Laboratory data

compound & method & unit cell volume \\
\hline
BaMgTe2O7 (Ama2, 44 atoms per cell, 296 K, diffraction) & experiment & 617.9 Å³, or 14.04 Å³ per atom \\
ZrW2 (C15, Fd-3m, Z = 8) & experiment & 441.2 Å³, or 18.38 Å³ per atom \\